- orthorhombic Lu-Ni-Sn compound Lu2Ni2Sn (space group Immm, orthorhombic): r2SCAN meta-GGA shear modulus 38 GPa, Young's modulus 101 GPa
- primitive tetragonal LuRh4B4: DFT (PBE) shear modulus 93.6 GPa, Young's modulus 248 GPa
- tetragonal Lu-In compound LuIn (space group P4/mmm, tetragonal): r2SCAN meta-GGA shear modulus 35 GPa, Young's modulus 90 GPa
- monoclinic silver metaborate (space group P2_1/c, monoclinic): r²SCAN+rVV10 shear modulus 29 GPa, Young's modulus 75 GPa
- cubic potassium magnesium zinc fluoride (K2MgZnF6) (space group Fm-3m, cubic): r²SCAN+U shear modulus 44.5 GPa, Young's modulus 113 GPa
- orthorhombic gadolinium yttrium boride (GdYB8) (space group Cmmm, orthorhombic): r2SCAN meta-GGA shear modulus 152 GPa, Young's modulus 357 GPa
- KRe2N5 (space group P31m), no spin: r²SCAN+rVV10 shear modulus 20.7 GPa, Young's modulus 46.2 GPa
- tetragonal potassium zirconium gallium telluride (KZr2Ga2Te2) (space group I4/mmm, tetragonal): r2SCAN meta-GGA shear modulus 29 GPa, Young's modulus 73 GPa
- monoclinic rubidium lithium yttrium fluoride (RbLi2YF6) (space group P2_1, monoclinic): r2SCAN meta-GGA shear modulus 29 GPa, Young's modulus 74 GPa
- ZrFe2P2 (space group Pnma), no spin: r2SCAN meta-GGA shear modulus 148 GPa, Young's modulus 363 GPa
- filled skutterudite LaFe4As12 (space group Im-3): r2SCAN meta-GGA shear modulus 99 GPa, Young's modulus 235 GPa
- LiSrPd4 (space group Cmmm): DFT-LDA shear modulus 42 GPa, Young's modulus 109 GPa
- sulvanite-type copper tantalum telluride: r²SCAN+rVV10 shear modulus 25 GPa, Young's modulus 61 GPa
- magnesite (magnesium carbonate) (space group R-3c, rhombohedral): r²SCAN+rVV10 shear modulus 74 GPa, Young's modulus 185 GPa [observed: shear modulus 68 GPa (Voigt-Reuss-Hill average of ultrasonic constants), Young's modulus 169.7 GPa (magnesite)]
- half-Heusler MgPtSn: r2SCAN meta-GGA shear modulus 36 GPa, Young's modulus 96 GPa
- monoclinic HgB2O4 (space group P2_1/c, monoclinic): r²SCAN+rVV10 shear modulus 21 GPa, Young's modulus 53 GPa
- Th5Si4Te3 (space group R3m): r2SCAN meta-GGA shear modulus 42 GPa, Young's modulus 108 GPa
- monoclinic Sc-Zr-Cd compound ScZr8Cd (space group P2_1/m, monoclinic): r2SCAN meta-GGA shear modulus 41 GPa, Young's modulus 105 GPa
- Cr4AlGeC2 (space group P-6m2): r2SCAN meta-GGA shear modulus 89 GPa, Young's modulus 213 GPa
- LaTiAsO6 (space group P312): r2SCAN meta-GGA shear modulus 61 GPa, Young's modulus 162 GPa
- TiO2-II (space group Pbcn): r2SCAN meta-GGA shear modulus 94 GPa, Young's modulus 247 GPa [observed: TiO2 (phase not stated): Young's modulus 276 GPa; TiO2 (rutile, P42/mnm): shear modulus 112.04 GPa (single crystal, 298 K, Hill average from single-crystal constants, ultrasonic pulse)]
- Ag5Sn (space group R32): r2SCAN meta-GGA shear modulus 21 GPa, Young's modulus 58 GPa
- tetragonal Y-Au-In compound Y2Au5In (space group P4/mmm, tetragonal): r2SCAN meta-GGA shear modulus 18 GPa, Young's modulus 51 GPa
- Li2LaLuSn2 (space group P-3m1): r2SCAN meta-GGA shear modulus 44 GPa, Young's modulus 104 GPa
- hexagonal rubidium tetrafluoroaluminate (space group P-62m, hexagonal): r²SCAN+rVV10 shear modulus 27 GPa, Young's modulus 67 GPa
- hexagonal Hf-Co-Ga compound Hf6CoGa2 (space group P-62m, hexagonal): r2SCAN meta-GGA shear modulus 67 GPa, Young's modulus 171 GPa
- orthorhombic molybdenum hemicarbide (space group Pbcn, orthorhombic): r2SCAN meta-GGA shear modulus 157 GPa, Young's modulus 402 GPa [observed: shear modulus 139 GPa (ultrasonic pulse-echo), Young's modulus 351 GPa (ultrasonic pulse-echo)]
- tetragonal zirconium nitride (Zr2N) (space group P4_2/mnm, tetragonal): r2SCAN meta-GGA shear modulus 71 GPa, Young's modulus 190 GPa
- monoclinic potassium molybdenum oxide (K2Mo5O15) (space group C2/m, monoclinic): r²SCAN+rVV10 shear modulus 35 GPa, Young's modulus 88 GPa
- monoclinic InAlCm2O6 (space group P2_1/c, monoclinic): r2SCAN meta-GGA shear modulus 81.3 GPa, Young's modulus 213 GPa
- hexagonal Sc-Zn-Al compound Sc2ZnAl3 (space group P6_3/mmc, hexagonal): r2SCAN meta-GGA shear modulus 67 GPa, Young's modulus 162 GPa
- hexagonal zirconium beryllium silicide (ZrBeSi) (space group P6_3/mmc, hexagonal): DFT (PBE) shear modulus 117 GPa, Young's modulus 275 GPa